TiMn3P6Te2O24 [R3] | r2SCAN+U | net spin moment with SOC 5.00 μB per formula unit
Ag2MgTe2 [P-3m1] | AM05 | lowest Γ-point phonon frequency excluding acoustic modes (imaginary reported as negative) 65.62 cm⁻¹
Ga8RhSc2 [Cmmm], substitutional Ta on the Sc site (TaSc), 1 in 6 | HSE06 hybrid DFT (remark: doubtful: it includes the strain energy of another functional's geometry) | energy of substitution 1.87 eV
NiZnSi2O6 [C2/c] | r2SCAN+U and HSE06 | vibrational frequency with the highest IR intensity 892 cm⁻¹ | integrated IR intensity (strongest peak) 1385 km/mol | summed IR intensity ΣI_IR 6872 km/mol | highest LO frequency of the IR-active modes 1129 cm⁻¹
CoGaAlO4 [P41] | r2SCAN+U | principal EFG component Vzz at the Co site 10.6 ×10²¹ V/m² | EFG asymmetry (Co) 0.75 | Co quadrupolar coupling magnitude 108 MHz | max. NQR freq. (Co) 21.7 MHz | principal EFG component Vzz at the Ga site 1.89 ×10²¹ V/m² | EFG asymmetry (Ga) 0.96
Ti5Ru4Pd [P4/mmm] | r2SCAN meta-GGA | G 88.9 GPa | Young's modulus E 234 GPa | negative ratio of transverse to axial strain 0.32 | crystal density 8.51 g/cm³ | bulk modulus 214 GPa | universal elastic anisotropy (AU) 0.16
Ru3NbZr2 [Cmmm] | r2SCAN meta-GGA | computed energy band gap 0.00 eV
NaAlF4(010) [Cmcm] covered by Er(10-11) [P63/mmc] | r2SCAN+rVV10 with HSE06 band edges (remark: this method failed a lab check: a barrier's change between two metals on one substrate; 4f levels left out) | Schottky barrier height for electrons 1.16 eV | Schottky barrier height for holes 8.13 eV
ZnHf2N [Cmcm] | r2SCAN, harmonic | highest lattice vibrational frequency from the r2SCAN meta-GGA 619 cm⁻¹ | lowest r2SCAN phonon frequency at zone-boundary points q = G/2 (negative if imaginary) 11 cm⁻¹ | edge wavenumber ratio ν_high/ν_low for the first gap in the r2SCAN lattice vibration spectrum (1 in the absence of a gap) 2.04 | CV per unit volume at 298 K (r²SCAN, harmonic) 2.42 MJ/(m³·K)
TlNa5O4 [Pbca] | r2SCAN + spin-orbit coupling | valence-band spin splitting 0.00 meV | k-linear spin-splitting coefficient of the valence band 0.00 eV Å | conduction band spin-splitting energy 0.00 meV | coefficient α of the linear-in-k spin splitting in the conduction band 0.00 eV Å
Ta15Nb [Cmmm] | r2SCAN meta-GGA | ⟨q_Bader⟩(Ta) -0.01 e | ⟨q_Bader⟩(Nb) 0.16 e
potassium tetraselenoantimonate [R3c] | r2SCAN+rVV10 | specific heat cv at 298 K 0.347 kJ/(kg K)
Pr2SiO4CN2 [P-1] | r2SCANh | crystal density 5.06 g/cm³ | energy above the convex hull of competing phases -28 meV atom⁻¹
MoTe2(0001) [P63/mmc]/BaSnF6(11-20) [R-3] | r2SCAN+rVV10 with HSE06 band edges | valence band discontinuity ΔEv (positive if higher in the film) 5.81 eV | conduction band discontinuity ΔEc (positive if higher in the film) -0.732 eV
Ti(0001)/4H-SiC(0001) contact with an interfacial Cl interstitial, 3.05×10¹⁴ per cm² | r2SCAN meta-GGA (remark: the cell has a built-in field; a lone dopant may differ; an idealized interface; this method failed its lab check on Si and Ge) | electron barrier height 0.97 eV | p-type SBH 1.63 eV
MgGaAlTe4 [I-4] | r2SCAN+rVV10 | mean Mg Bader volume 7.7 Å^3 | mean Ga Bader volume 18.0 Å^3 | mean Al Bader volume 8.6 Å^3 | mean Te Bader volume 47.4 Å^3
nickel metasilicate [C2/c] | r2SCAN+U | elastic constant C44 75.4 GPa | elastic constant C55 76.0 GPa | elastic constant C66 69.5 GPa | elastic constant C15 28.6 GPa | elastic constant C25 0.7 GPa | elastic constant C35 -0.7 GPa
reidite (zirconium silicate) [I41/a], +0.8% biaxial strain in the (001) plane | rigid-ion Morse (force field) | lowest Γ-point phonon frequency excluding acoustic modes (imaginary reported as negative) 231.5 cm⁻¹
β-lithium vanadyl phosphate (100) surface, O termination above O2P, from the bulk band edges | HSE06 hybrid DFT | surface ionization energy 7.59 eV
silver antimony selenide [R-3m] | r2SCAN meta-GGA | Ag 4d PDOS at EF (states/eV/Ag atom) 0.004 | Sb 5s PDOS at EF (states/eV/Sb atom) 0.004 | Sb 5p PDOS at EF (states/eV/Sb atom) 0.003 | Se 4p PDOS at EF (states/eV/Se atom) 0.011
Na2TeCl5 [Cmcm] | r2SCAN+rVV10 | 450 nm reflectance 28 % | 550 nm reflectance 38 % | 633 nm reflectance 39 % | 650 nm reflectance 39 %
Sr2CaMoO6 [P21/c], interstitial H | r2SCAN with HSE06 band edges (remark: further charges may be stable) | ZPL energy for hole capture by the 0 charge state 3.09 eV | reorganisation energy λ for hole capture by a centre of charge 0 0.92 eV | average phonon energy for hole capture in charge state 0 74 meV | Huang–Rhys factor S (lower bound, hole capture, q = 0) 12.4 | classical barrier for nonradiative hole capture in charge state 0 1.27 eV | vertical emission energy for radiative hole capture by the 0 state 2.17 eV
1T-palladium diselenide, at 20 GPa | HSE12s (remark: without LO-TO splitting) | highest-frequency Γ mode without LO–TO splitting 276 cm⁻¹ [measured: PdSe2 (orthorhombic puckered pentagonal layered, Pbca) at ambient pressure: highest zone-centre phonon 271.5 cm⁻¹ (300 K, Raman)]
EuFr2H4 [I4/mmm] | r2SCAN+rVV10 shifted to the HSE06 gap | long-wavelength index of refraction 1.94 | clamped-ion dielectric permittivity ε(∞) 3.78 | RI at 589 nm 1.87 | optical anisotropy Δn in the long-wavelength limit 0.087 | birefringence value (Δn) at λ = 589 nm 0.305 | absorption threshold for vertical transitions at α = 1 μm⁻¹ 1.84 eV
Sc2OBr3 [C2/m] | r2SCAN+rVV10 | cell volume per atom 23.9 A^3/atom
Ru2Sr3O9 [P-1] | r2SCAN meta-GGA | formation energy per atom -2.00 eV atom⁻¹
NaH3Co2Mo2O10 [C2/m], N substituting for O (next to 1 Mo), 1 in 20 | HSEsol | computed maximum gap around the Fermi energy 2.059 eV | computed HOMO-LUMO gap 2.059 eV | total spin magnetic moment of the cell 13 μ_B | maximum site-projected spin moment 2.926 μ_B
LaScGeO5 [C2/c] | r2SCAN meta-GGA | highest LO frequency of the IR-active modes 794 cm⁻¹
PdNb2Si2 [Immm], +1.5% uniaxial strain along [100] | DFT-LDA | density of states within about 0.2 eV of the Fermi energy 0.329 states/eV per atom | strain energy per atom 2.412 meV atom⁻¹ | axial stress under uniaxial loading (tensile positive) 3.518 GPa
Zn3PbSeTe3 [Pmm2], on the lattice of PbCd3SeTe3 | GGA-PBEsol | lowest Γ-point phonon frequency excluding acoustic modes (imaginary reported as negative) 37.03 cm⁻¹ | ε∞ (isotropic average) 9.354 | direction-averaged n(0) 3.058
In2Sr5 [Ibam] | r2SCAN meta-GGA | elastic constant C11 39.8 GPa | elastic constant C12 12.6 GPa | elastic constant C13 15.5 GPa | elastic constant C22 35.9 GPa | elastic constant C23 11.3 GPa | elastic constant C33 37.6 GPa
MnPbAg2F8 [P2/m] | HSE06 hybrid DFT | computed energy band gap 2.21 eV